Simulation summary

According to r2SCAN with HSE06 band edges, a C substitutional on P (CP) in zinc-blende BP (defect formation energy minimized over growth conditions) has a formation energy with Fermi level at valence band top (charge 0) of 2.37 eV and a formation energy with Fermi level at valence band top (charge -1) of 2.47 eV.
At the r2SCAN+U+rVV10 level, monoclinic ZnMnCl4 (space group P2/m, #10) shows a field gradient Vzz (Zn) of 0.69 ×10²¹ V/m², a field gradient's asymmetry (Zn) of 0.17, a quadrupole coupling size (Zn) of 2.04 MHz, a highest NQR line (Zn) of 0.607 MHz, a field gradient Vzz (Mn) of 0.93 ×10²¹ V/m² and a field gradient's asymmetry (Mn) of 0.46.
According to r²SCAN, monoclinic La3Sc7Pt4 (space group C2/m, #12) has an interband ε2 (3 eV) of 7.6 and an interband ε2 (5 eV) of 9.7.
At the r2SCAN + spin-orbit coupling level, electrons as charge carriers in monoclinic Zn2MoO4(SeO3) (space group P21, #4) shows a Seebeck coefficient at 600 K (doping 1e+18 per cm³) of -775 μV/K, a Seebeck coefficient at 600 K (doping 1e+19 per cm³) of -577 μV/K, a Seebeck coefficient at 600 K (doping 1e+20 per cm³) of -379 μV/K and a Seebeck coefficient at 600 K (doping 1e+21 per cm³) of -186 μV/K.
According to r²SCAN, orthorhombic NaP (space group P212121, #19) (remark: signs depend on the cell's orientation) has a second-harmonic coefficient (d14) of -16.9 pm/V.
According to r2SCAN with HSE06 band edges, a Mg substitutional on In (MgIn) in double perovskite Ba2InSbO6 (remark: further charges may be stable) has a unpaired electrons (charge +1) of 0.00, a unpaired electrons (charge 0) of 1 and a unpaired electrons (charge -1) of 0.00.
At the r2SCAN+rVV10 level, monoclinic P2H4I3 (space group C2/c, #15) shows an interband ε2 (3 eV) of 1.0 and an interband ε2 (5 eV) of 3.1.
According to r²SCAN, trigonal TiNb3Ga2C2 (space group P3m1, #156) has a volume of 14.2 Å³ per atom.
According to r2SCAN with HSE06 band edges, an YZn/Cd2SeTe (001) Schottky junction (remark: this method failed its lab check) has an electron barrier of -0.34 eV and a hole barrier of 1.43 eV.
At the r²SCAN level, tetragonal La5Ag (space group P4/mmm, #123) shows a resistivity times mean free path along worst axis of 28.2 ×10⁻¹⁶ Ω m².
At the r2SCAN+rVV10 level, orthorhombic Ta2NiTe5 (space group Cmcm, #63) shows a colour CIELAB (L*) of 70, a colour CIELAB (a*) of -2, a colour CIELAB (b*) of 2 and a colour CIELAB (C*) of 3.
According to r2SCAN+rVV10, cubic BaBi3 (space group Pm-3m, #221) has an elastic constant (C11) of 61.0 GPa, an elastic constant (C12) of 37.2 GPa and an elastic constant (C44) of 23.7 GPa.
According to r2SCAN+rVV10, trigonal Ca2N (space group P-3m1, #164) has a nearest neighbours (Ca–N) of 2.41 Å.
According to r²SCAN, monoclinic BaMoO3(SeO3) (space group P21/c, #14) has a bulk over shear modulus of 2.10, a longitudinal sound speed of 4.32 km/s, a transverse sound speed of 2.33 km/s, a mean sound speed of 2.60 km/s, a Debye temperature of 315 K and a minimum lattice thermal conductivity of 0.83 W/(m K).
According to r²SCAN, monoclinic CdCrO4 (space group C2/m, #12) has a volume of 14.6 Å³ per atom. In the lab, CdCrO4 (C2/m) shows a volume of 14.51 Å³/atom (diffraction).
According to r2SCAN + spin-orbit coupling, free holes in rhombohedral CaBi2HfO6 (space group R3, #146) (remark: The holes are so heavy that they may hop rather than move in bands, which the calculation assumes) has a Seebeck coefficient at 900 K (doping 1e+18 per cm³) of 863 μV/K, a Seebeck coefficient at 900 K (doping 1e+19 per cm³) of 664 μV/K, a Seebeck coefficient at 900 K (doping 1e+20 per cm³) of 466 μV/K and a Seebeck coefficient at 900 K (doping 1e+21 per cm³) of 268 μV/K.